{"formula": "PbHgS₂", "sg": "No. 31", "case": "at 1 GPa", "xc": "r2SCAN meta-GGA", "remark": "without LO-TO splitting", "top optical phonon [cm⁻¹]": 272}
{"formula": "Nb₂FeCoNi₂GaAl", "sg": "No. 25", "xc": "SevenNet-0 (machine-learned potential)", "remark": "without LO-TO splitting", "top optical phonon [cm⁻¹]": 313}
{"formula": "SrMnTaO₅", "sg": "No. 15", "xc": "r2SCAN+U", "remark": "has imaginary modes; without LO-TO splitting", "top optical phonon [cm⁻¹]": 890}
{"formula": "BaO₄", "sg": "No. 15", "xc": "SevenNet-l3i5 (machine-learned potential)", "remark": "doubtful: it relaxed to a cell whose proportions differ from the given one's by over 8%; without LO-TO splitting", "top optical phonon [cm⁻¹]": 1156}
{"formula": "Tm₂ZnS₄", "sg": "No. 62", "xc": "r2SCAN meta-GGA", "remark": "without LO-TO splitting", "top optical phonon [cm⁻¹]": 374}
{"formula": "TiSi₃C₄", "sg": "No. 25", "case": "(001) biaxial strain, ε∥ = +1%, ε⊥ = 0", "xc": "r2SCAN+D3(BJ)-ATM", "remark": "without LO-TO splitting", "top optical phonon [cm⁻¹]": 836}
{"formula": "LiH2C5O4", "sg": "P-1", "xc": "r2SCAN meta-GGA", "remark": "without LO-TO splitting", "top optical phonon [cm⁻¹]": 3212}
{"formula": "CsRb₂Sb₂Cl₉", "sg": "No. 164", "xc": "r2SCAN+rVV10", "remark": "has imaginary modes; without LO-TO splitting", "top optical phonon [cm⁻¹]": 307}
{"formula": "TiRu₂", "sg": "No. 227", "xc": "DFT (PBEsol)", "remark": "without LO-TO splitting", "top optical phonon [cm⁻¹]": 330}
{"formula": "In₄AlGaP₂As₄", "sg": "No. 8", "case": "-1.5% biaxial strain parallel to (001)", "xc": "PET-MAD-S 1.6+D3(BJ) (machine-learned potential)", "remark": "without LO-TO splitting", "top optical phonon [cm⁻¹]": 372}
{"formula": "Mo₂Al", "sg": "No. 140", "xc": "DFT (PBEsol)", "remark": "without LO-TO splitting", "top optical phonon [cm⁻¹]": 521}
{"formula": "Ba2MgMoO6", "sg": "Fm-3m", "lab value": "highest zone-centre phonon 779 cm⁻¹ (powder, Raman)", "xc": "r2SCAN meta-GGA", "remark": "without LO-TO splitting", "top optical phonon [cm⁻¹]": 779}